Compound	Space group	expt.	Method	Remark	Result
Na2PbReCl8	No. 10	-	r²SCAN+rVV10	-	energy above the convex hull 79 meV atom⁻¹; cohesive energy E_c 3.40 eV per atom; density 3.81 g/cm³; ΔE_f with SOC -1.380 eV per atom
Ta2Cr3Co	R-3m	-	r²SCAN	-	bulk modulus B 237 GPa
L12 TaIr3	Pm-3m	-	r²SCAN	-	(1/ρ)(dρ/dT) at room temperature 0.36 % per K; 77 K resistivity 1.1 μΩ·cm; resistivity of a 8 nm nanowire along the most favorable of the three axes at room temperature 25 μΩ·cm; current-weighted average electron MFP ⟨ℓ⟩ at room temperature 21 nm; Drude relaxation time at room temperature 22 fs; electronic thermal conductivity κ_e at room temperature estimated using the Wiedemann-Franz law 94 W/m·K
NdRhSi3	No. 107	-	r²SCAN	-	CIELAB lightness L* 79; a* 1; CIE 1976 b* coordinate 3; CIE 1976 a,b chroma 3
CsNa2NbO4	No. 121	-	r²SCAN	-	main component V_zz of the EFG tensor at Cs -2.05 ×10²¹ V/m²; EFG asymmetry parameter η at the Cs site 0.00; magnitude of e²qQ/h at the Cs site 0.170 MHz; highest NQR transition frequency for Cs 0.036 MHz; main component V_zz of the EFG tensor at Na 1.70 ×10²¹ V/m²; EFG asymmetry parameter η at the Na site 0.00
Nb2MnCo9	No. 123	-	r²SCAN	-	density of states at the Fermi level 0.70 per eV per atom
MgPd6Ga	No. 123	-	HSE06	doubtful: the k-mesh, or the interpolation on it, may be too coarse	C33 168.3 GPa; C44 72.29 GPa
WFeB3	No. 63	-	r²SCAN	-	mean W Bader volume 11.4 Å³; mean Fe Bader volume 9.1 Å³; mean B Bader volume 7.3 Å³
TaCo2Al	No. 225	ordered moment 0.75 μB (for Co)	HSE06	-	N(E) within ~0.4 eV of E_F 0.191 states/eV per atom; DOS spin polarization near E_F 65.85 %; largest single-site spin moment (m_max) 1.349 μB
LiBaClF2	Cmcm	-	r²SCAN	-	main component V_zz of the EFG tensor at F 0.92 ×10²¹ V/m²; EFG asymmetry parameter η at the F site 0.25
SrIrPdGa2	No. 129	-	r²SCAN	-	magnitude of e²qQ/h at the Pd site 60.3 MHz; highest NQR transition frequency for Pd 18.1 MHz
RbLiCo2Br8	P-1	-	r²SCAN+U+rVV10	-	energy above the convex hull 137 meV atom⁻¹; density 4.04 g/cm³